Simulation summary

PET-OMAD-S (machine-learned potential) predicts that AlTaO4 in #13 has a volume of 10.1 Å³/atom. Experimentally, AlTaO4 (C2/m) has a volume of 11.73 Å³/atom (diffraction).

r2SCAN+rVV10 gives MgSb2F12 in #5 a volume of 12.6 Å³/atom.

DFT (r2SCAN) gives Sc6MgAg5 in #71 a volume of 20.3 Å³/atom.

HISS predicts that Mn3ZnO4 in #215 (remark: not the ground state) has a volume of 13.1 Å³/atom.

DFT (r2SCAN) gives Li5TaO5 in C2/m a volume of 9.7 Å³/atom.

DFT (r2SCAN) predicts that NbVPd2 in #123 has a volume of 15.3 Å³/atom.

hybrid DFT (HSE06) gives SrB6 in #221 a volume of 10.4 Å³/atom.

DFT (r2SCAN) gives HfTaMo2 in #123 a volume of 17.4 Å³/atom.

r2SCAN+D3(BJ) gives Ag2TeCl6 in R-3 a volume of 25.0 Å³/atom.

DFT (PBEsol) gives V2Cr3 in #139 a volume of 11.8 Å³/atom.

r2SCAN+rVV10 gives Sr3B2S6 in #15 a volume of 23.0 Å³/atom. Experiment gives it a volume of 23.05 Å³/atom (diffraction).

DFT (r2SCAN) predicts that RbNa2AuO2 in Pnnm has a volume of 18.7 Å³/atom. When it is measured, the volume is 18.90 Å³/atom (diffraction).

DFT (PBEsol) predicts that GaAl7Sb2As6 in #25 has a volume of 24.4 Å³/atom.

PET-MAD-S 1.6+D3(BJ) (machine-learned potential) predicts that SO2 in #41 (external pressure of 3 GPa) has a volume of 14.9 Å³/atom. As measured, SO2 (Aea2) at ambient pressure has a volume of 18.45 Å³/atom (143 K, diffraction).

DFT (PBEsol) gives PdTl2Br4Cl2 in #139 a volume of 27.3 Å³/atom.

DFT (r2SCAN) predicts that Na4Mn3PaSe8 in R-3m has a volume of 23.1 Å³/atom.